Computed values

According to r2SCAN meta-GGA, YbAuSi (space group #44) has a CIE 1976 lightness of 72, a colour parameter a* of -2, a color parameter b* of 1 and a C* value in CIELAB color space of 2.
According to r²SCAN+rVV10, Ce2H2BrCl3 (space group #156) has an E_form of -2.0 eV atom⁻¹.
At the r²SCAN+rVV10 level, C6H8N4O4 (space group #9) shows a V/N of 9 Å3/atom. In experiments on C6H8N4O4 (Cc), the volume is 9.28 Å³/atom (290 K, diffraction).
According to r2SCAN meta-GGA, Y2Ni3AgSn4 (space group #115) has a g(EF) of 0.42 per eV per atom.
According to r2SCAN meta-GGA, Fe3Al2Si3 (space group #2) has a bulk modulus K of 187 GPa. In experiments on it, the bulk modulus is 152 GPa (polycrystal, 98% dense, ultrasonic sound velocities).
At the HSE06 hybrid DFT level, a vacant Ti site in In2TiO5 (space group #62) shows a transition level ε(4+/3+) measured down from the CBM of 3.26 eV, a transition level ε(+/−) measured from the VBM of 1.93 eV and a transition level ε(+/−) measured down from the CBM of 1.76 eV.
According to r2SCAN meta-GGA, Na2TiSi4O11·2H2O (space group #90) has a mean Bader effective charge QB of Na of 0.90 e, a mean Bader effective charge QB of Ti of 2.33 e, a mean Bader effective charge QB of H of 0.62 e, a mean Bader effective charge QB of Si of 3.36 e and a mean Bader effective charge QB of O of -1.54 e.
At the r2SCAN meta-GGA level, PdAgAuBi (space group F-43m) shows a Bi 6s electron count per atom (filled states) of 1.9, a band center ε_6s − EF of occupied Bi states of -11.16 eV, a Bi 6p electron count per atom (filled states) of 3.3 and a band center ε_6p − EF of occupied Bi states of -4.10 eV.